When C12H12Cu2N2O10 [P-1, No. 2] is calculated with r2SCAN+rVV10 shifted to the HSE06 gap, the calculated absorption onset relative to the band gap is 0.40 eV, the E_onset (direct absorption, α = 10/μm) is 2.98 eV, the absorption coefficient at 589 nm from direct transitions is 0.00 per μm and the ideal solar cell efficiency η (thickness L = 0.5 μm, direct absorption) is 6.3 %.

We ran r2SCAN+rVV10 on Fm-3m Ag(100)/Fm-3m CaS(100) (remark: this method failed a lab check: work of separation) and found that its work per unit area to separate the interface into two free surfaces is 0.775 J/m².

We ran HSE06 on In7PAs6 [R3m, No. 160] and found that its calculated minimum direct energy gap is 0.474 eV.

We ran PET-OMAD-S+D3(BJ) (machine-learned potential) on SrAg2S2 [I4/mmm, No. 139] and found that its lowest optical phonon frequency at Γ (imaginary shown as negative) is 51.97 cm^-1.

When K8NbPbAs5 [C2/c, No. 15] is calculated with r2SCAN+rVV10, the atomic volume is 32.5 Å3/atom. As measured, K8NbPbAs5 (C2/c) has a volume of 32.93 Å³/atom (293 K, diffraction).

We ran HSE06 on Cu5Ge [R32] and found that its lowest optical phonon frequency at Γ (imaginary shown as negative) is 95.49 cm^-1.

When La3Ir2Pt2Ge4 [Immm, No. 71] is calculated with r²SCAN, the ratio of absorption cross-section to particle volume for a small sphere suspended in water at wavelengths of 400 to 700 nm is 14 μm²/μm³ and the ratio of absorption cross-section to particle volume for a small sphere suspended in water at wavelengths of 700 to 1350 nm is 6.3 μm²/μm³.

We ran r2SCAN+rVV10 on Sr2PbBiP [P21/m, No. 11] and found that its hull distance is 42 meV atom⁻¹, its atomization energy per atom is 3.49 eV atom⁻¹, its calculated density is 5.85 g/cm^3 and its ΔHf (incl. SOC) is -0.859 eV atom⁻¹.

We ran r2SCAN+D3(BJ) on Sb8Se5STe6 [Cm, No. 8] (+3% uniaxial strain along [100]) and found that its lattice parameter a is 40.99 Å, its b-axis lattice constant is 4.119 Å, its unit cell dimension c is 7.155 Å, its calculated density is 5.967 g/cm^3, its mean NN distance is 2.851 Å and its minimum first-shell coordination distance d_min of Se is 2.726 Å.

When defect chalcopyrite HgIn2Te4 is calculated with r2SCAN+rVV10, the shear modulus μ is 14.8 GPa, the Young's modulus is 38.0 GPa, the ν is 0.28, the calculated density is 6.35 g/cm^3, the bulk modulus is 29.0 GPa and the universal anisotropy index A^U is 0.97. As measured, it has a density of 6.3 g/cm³ (defect chalcopyrite, structure assignment marked uncertain). As measured, HgIn2Te4 (defect stannite, I-42m) has a bulk modulus of 29.9 GPa (single crystal, 77 K or room temperature, ultrasonic pulse superposition).

We ran PBEsol, with the gap widened to HSE06's on 2H-MoS2 [P63/mmc] and found that its ion-clamped dielectric constant (Eg increased to the HSE06 value) is 10.7 and its static dielectric constant ε0 with a scissor correction to the HSE06 gap is 10.8.

We ran r2SCAN+rVV10 on Ca7Sb3N2 [I4/mmm, No. 139] and found that its free-carrier plasma energy without interband screening is 2.06 eV, its lowest principal unscreened plasma frequency is 1.41 eV, its lowest-energy plasmon is 13.10 eV, its fraction of incident sunlight absorbed by an opaque specimen is 74 %, its T_vis of a 10 nm film is 81 % and its hyperbolic spectral bandwidth Δ(ħω) is 0.00 eV.

When CoNiSn2 [P2/m, No. 10] is calculated with r²SCAN, the absolute value of the spin moment μS at the Co site (SOC included) is 0.92 μB.

We ran HSE12 on chalcopyrite AgAlS2 (at 2 GPa) and found that its calculated minimum direct energy gap is 3.666 eV. Experiment gives AgAlS2 (chalcopyrite, I-42d) at ambient pressure a band gap of 3.13 eV.

We ran PBEsol on BaAgAu2Zn [I-4m2, No. 119] and found that its elastic modulus C33 is 96.45 GPa, its elastic modulus C44 is 12.27 GPa, its intraband plasma frequency ωp (isotropic average) is 4.974 eV, its ωp (basal plane) is 4.939 eV, its intraband plasma frequency ωp (E ∥ c) is 5.044 eV and its directionally averaged resistivity–mean free path product is 15.02 10⁻¹⁶ Ω m².

When CuPd2O4 [Fd-3m, No. 227] is calculated with r2SCAN+U, the free-carrier plasma frequency is 2.28 eV, the root-mean-square Fermi velocity is 2.39 ×10⁵ m/s and the ρ0λ product is 25.1 ×10⁻¹⁶ Ω m².

We ran RPBE on Ba3GaO(1 0 0) [Pm-3m, No. 221] and found that its non-dissociative N2 adsorption energy with the RPBE functional is -0.59 eV.

When La2TeS2 [P-3m1] (at 300 K) is calculated with r2SCAN+rVV10, the lattice contribution to the thermal conductivity along a within one grain of size 100 nm is 3.1 W/(m K), the lattice thermal conductivity κL of an individual 100 nm crystallite along the b axis is 3.1 W/(m K) and the lattice thermal conductivity along the c axis within a single 100 nm grain is 3.5 W/(m K).

We ran r2SCAN+rVV10 shifted to the HSE06 gap on C8H24FeN2Se10Sn4 [I-4] and found that its refractive index n (λ → ∞) is 2.16, its ion-clamped dielectric constant is 4.66, its n at 589 nm is 2.50, its Δn (long-wavelength limit) is 0.035, its Δn at 589 nm is 0.103 and its E_onset (direct absorption, α = 1/μm) is 2.06 eV.

We ran r²SCAN on Na3RhO4 [I4/mmm, No. 139] and found that its net spin moment is 0.25 μB/atom.

We ran r²SCAN on Sc3PtIn2 [Cmmm, No. 65] and found that its imaginary part of the interband dielectric function at 3 eV is 13 and its imaginary part of the interband dielectric function at 5 eV is 11.

We ran r²SCAN on Sr2ScAlS5 [Cmc21, No. 36] and found that its single-axis rms displacement u_rms (Sr, 0 K) is 0.045 Å, its single-axis rms displacement u_rms (Sc, 0 K) is 0.047 Å, its single-axis rms displacement u_rms (Al, 0 K) is 0.052 Å and its single-axis rms displacement u_rms (S, 0 K) is 0.053 Å.

When the 193Ir Mössbauer spectrum of RuIrCuSi [F-43m, No. 216] is calculated with r²SCAN, the Ir Mössbauer isomer shift with respect to iridium metal is -0.62 mm/s and the quadrupole splitting (QS) at the Ir site is 0.00 mm/s.

We ran PBEsol on SnGe4S5 [C2/m, No. 12] and found that its average of the 6 shortest interatomic distances from the S site is 2.712 Å.